At the r2SCAN level, TiGaAl₄ [No. 36] shows a volume of 15.8 Å³/atom.
According to r2SCAN, Zr₂Ag₅B₂ [No. 164] has a volume of 16.1 Å³/atom.
At the LDA level, MgSnBi2 [P4/mmm] shows a volume of 26.6 Å³/atom.
According to r2SCAN+rVV10, a random alloy of Ti₀.₂₆₇Hf₀.₇₃₃S₃ [No. 11] has a volume of 20.0 Å³/atom.
According to r2SCAN+rVV10, skippenite (Bi₂TeSe₂) [No. 166] has a volume of 30.9 Å³/atom. When it is measured, the volume is 29.43 Å³/atom (diffraction).
According to r2SCAN, Np₂Ti₂O₅S₂ [No. 139] has a volume of 15.6 Å³/atom.
According to LDA, Mn₂FeNi [No. 25] (at 6 GPa) has a volume of 9.7 Å³/atom.
According to r2SCAN, 211 MAX phase Cr₂AlC (no spin) has a volume of 10.9 Å³/atom.
At the r2SCAN level, HfTi₂Rh [No. 71] shows a volume of 17.1 Å³/atom.
According to PET-OMat-S (machine-learned potential), ordered Co₂Zr₀.₅Ti₀.₅Si₂ [No. 123] (1 + 1 superlattice) has a volume of 13.2 Å³/atom.
According to MACE-MPA-0 (machine-learned potential), Sc₂Te [No. 164] has a volume of 26.3 Å³/atom.
At the r2SCAN level, Co₄Ge [No. 166] shows a volume of 11.3 Å³/atom.
According to r2SCAN+U+rVV10, CuNb₃O₈ [No. 11] has a volume of 15.0 Å³/atom. Measurements on CuNb3O8 (P21/c) find a volume of 11.67 Å³/atom (diffraction).
According to HSE06+D3, γ-N (remark: doubtful: two programs disagree under rev-vdW-DF2) has a volume of 21.0 Å³/atom.
At the r2SCAN level, Hf₄CuZnN₂ [No. 187] shows a volume of 15.2 Å³/atom.
According to MACE-MPA-0 (machine-learned potential), Pt2Mo-type VNi₂ [No. 71] has a volume of 11.6 Å³/atom. Experiment gives VNi2 (Immm) a volume of 11.57 Å³/atom (diffraction).
At the r2SCAN level, Cd5S3Te2 [Imm2] shows a volume of 28.9 Å³/atom.
According to N12, ordered Sr₀.₅Ca₁.₅Ag₃Al [No. 160] has a volume of 21.9 Å³/atom.
According to r2SCAN, Ta₂CrFe₃ [No. 166] has a volume of 13.4 Å³/atom.
At the optB88-vdW level, RhPd₃ [No. 139] (remark: doubtful) shows a volume of 15.0 Å³/atom.
At the BEEF-vdW level, ScPt6Zn [P4/mmm] shows a volume of 15.9 Å³/atom.
According to HISS, Ir₆Zn₃ZrAl₂ [No. 71] has a volume of 14.0 Å³/atom.
At the rev-vdW-DF2 level, ZrSeS [No. 164] shows a volume of 23.8 Å³/atom.
According to r2SCAN, ordered RbMg₁.₅Hg₀.₅F₆ [No. 166] has a volume of 15.6 Å³/atom.